Simulation summary

Cd3ZnSe3Te [Cm], at 4.5 GPa by DFT-PBEsol (remark: without LO-TO splitting) -> highest phonon wavenumber at q = 0 (without LO–TO splitting) 224 1/cm
3R-tantalum disulphide [R3m], +1% biaxial strain in the (0001) plane by rev-vdW-DF2 (remark: without LO-TO splitting) -> highest phonon wavenumber at q = 0 (without LO–TO splitting) 398 1/cm; vs expt.: unstrained TaS2 (2H, P63/mmc): highest zone-centre phonon 404 cm⁻¹ (single crystal, 300 K, Raman spectroscopy)
MgCo2Mn2O8 [Imm2] by r2SCAN+U (remark: without LO-TO splitting) -> highest phonon wavenumber at q = 0 (without LO–TO splitting) 713 1/cm
CGe2Si5 [I-42m], +1.5% shear strain between [110] and [001] by DFT (r2SCAN) (remark: without LO-TO splitting) -> highest phonon wavenumber at q = 0 (without LO–TO splitting) 671 1/cm
Ti5GaSb2 [I4/mcm] by DFT (r2SCAN) (remark: without LO-TO splitting) -> highest phonon wavenumber at q = 0 (without LO–TO splitting) 339 1/cm
ZrRuSi [Pnma] by DFT-PBEsol (remark: without LO-TO splitting) -> highest phonon wavenumber at q = 0 (without LO–TO splitting) 400 1/cm
paracostibite (cobalt sulfoantimonide) by DFT (r2SCAN) (remark: without LO-TO splitting) -> highest phonon wavenumber at q = 0 (without LO–TO splitting) 362 1/cm
NbVTi2O8 [C222] by MACE-MPA-0 (machine-learned potential) (remark: without LO-TO splitting) -> highest phonon wavenumber at q = 0 (without LO–TO splitting) 769 1/cm
La3AuO6 [P2/m] by DFT-PBEsol (remark: without LO-TO splitting) -> highest phonon wavenumber at q = 0 (without LO–TO splitting) 628 1/cm
Ba4MgS5 [R-3m], on the lattice of Ba4MgSe5 by DFT (r2SCAN) (remark: without LO-TO splitting) -> highest phonon wavenumber at q = 0 (without LO–TO splitting) 264 1/cm
LaLuS3 [Cmcm] by DFT-PBEsol (remark: without LO-TO splitting) -> highest phonon wavenumber at q = 0 (without LO–TO splitting) 353 1/cm
Ga2SeS [R3m] by DFT (LDA) (remark: without LO-TO splitting) -> highest phonon wavenumber at q = 0 (without LO–TO splitting) 347 1/cm; vs expt.: GaSe0.5S0.5 (alloy, layered hexagonal, P63/mmc): highest zone-centre phonon 340 cm⁻¹ (Raman spectroscopy)
K2LiCoH6 [P-3m1] by DFT (r2SCAN) (remark: without LO-TO splitting) -> highest phonon wavenumber at q = 0 (without LO–TO splitting) 1755 1/cm
CoNiW2As4 [P-3m1], on the lattice of CoNiW2P4 by SevenNet-l3i5 (machine-learned potential) (remark: without LO-TO splitting) -> highest phonon wavenumber at q = 0 (without LO–TO splitting) 292 1/cm
chalcopyrite zinc tin nitride by PET-OMat-S (machine-learned potential) (remark: without LO-TO splitting) -> highest phonon wavenumber at q = 0 (without LO–TO splitting) 622 1/cm
Ti2As [I4/mmm] by DFT-PBEsol (remark: without LO-TO splitting) -> highest phonon wavenumber at q = 0 (without LO–TO splitting) 383 1/cm
Mg5S3SeTe [R3m] by MACE-MPA-0 (machine-learned potential) (remark: without LO-TO splitting) -> highest phonon wavenumber at q = 0 (without LO–TO splitting) 372 1/cm
Ga3AlAsSb3 [Pmm2] by SevenNet-0 (machine-learned potential) (remark: without LO-TO splitting) -> highest phonon wavenumber at q = 0 (without LO–TO splitting) 294 1/cm
WSSe [C2/m] by optPBE-vdW (remark: without LO-TO splitting) -> highest phonon wavenumber at q = 0 (without LO–TO splitting) 352 1/cm; vs expt.: WSSe (P3m1): highest zone-centre phonon 422 cm⁻¹ (film, 1 layer, 10 K, Raman)
Sc2CO [R-3m] by DFT (r2SCAN) (remark: without LO-TO splitting) -> highest phonon wavenumber at q = 0 (without LO–TO splitting) 658 1/cm
Pb3SiO [Pm-3m] by MACE-MPA-0 (machine-learned potential) (remark: without LO-TO splitting) -> highest phonon wavenumber at q = 0 (without LO–TO splitting) 113 1/cm
magnesium molybdate (MgMoO4) [P2_1/c] by DFT (r2SCAN) (remark: without LO-TO splitting) -> highest phonon wavenumber at q = 0 (without LO–TO splitting) 1017 1/cm
RbK2NaCl4 [P2/m] by DFT (r2SCAN) (remark: without LO-TO splitting) -> highest phonon wavenumber at q = 0 (without LO–TO splitting) 180 1/cm
BaSrF4 [I4_1/amd] by DFT (r2SCAN) (remark: without LO-TO splitting) -> highest phonon wavenumber at q = 0 (without LO–TO splitting) 335 1/cm